Calculated properties

Co(NH$_{3}$)$_{6}$(SeCN)Cl$_{2}$ (space group No. 12); r²SCAN+rVV10; mean Bader charge (Co) 1.31 e; mean Bader charge (C) 0.71 e; mean Bader charge (N) -1.16 e; mean Bader charge (H) 0.43 e; mean Bader charge (Se) -0.11 e; mean Bader charge (Cl) -0.78 e
C$_{8}$H$_{12}$N$_{2}$NiO$_{4}$S$_{2}$ (space group No. 4); r²SCAN+rVV10; elastic constant (C44) 9.5 GPa; elastic constant (C55) 7.9 GPa; elastic constant (C66) 7.0 GPa; elastic constant (C15) 4.7 GPa; elastic constant (C25) 3.6 GPa; elastic constant (C35) -1.0 GPa
SrAgSbSe$_{3}$ (space group No. 11); r²SCAN+rVV10; nearest neighbours (Ag–Se) 2.72 Å; nearest neighbours (Sb–Se) 2.76 Å; nearest neighbours (Sr–Se) 3.13 Å
KNa$_{11}$Al$_{4}$F$_{24}$ (space group No. 146); r2SCAN; electronic permittivity 1.83; lowest optical vibration at Γ 55 cm⁻¹; highest vibration at Γ, with the longitudinal shift 676 cm⁻¹; mean frequency of the polar vibrations 89 cm⁻¹
PtAgSb (space group No. 216); HSE06; calculated band gap 0.0 eV
akimotoite (magnesium metasilicate), Mg on the Si site (MgSi); r²SCAN with HSE06 band edges (remark: further charges may be stable); emission width at 300 K (electron capture at charge -1) 0.90 eV
Ca$_{x}$Y$_{1-x}$VO$_{3}$ (x = 0.875) (space group No. 62), chemically disordered alloy; HSE06; calculated band gap 1.0 eV
In$_{3}$Al$_{2}$P$_{5}$ (space group No. 119); B3PW91; calculated smallest direct gap 2.423 eV; vs expt.: In3Al2P5 (alloy, P63mc): band gap 2.23 eV (nanostructure, 300 K, photoluminescence)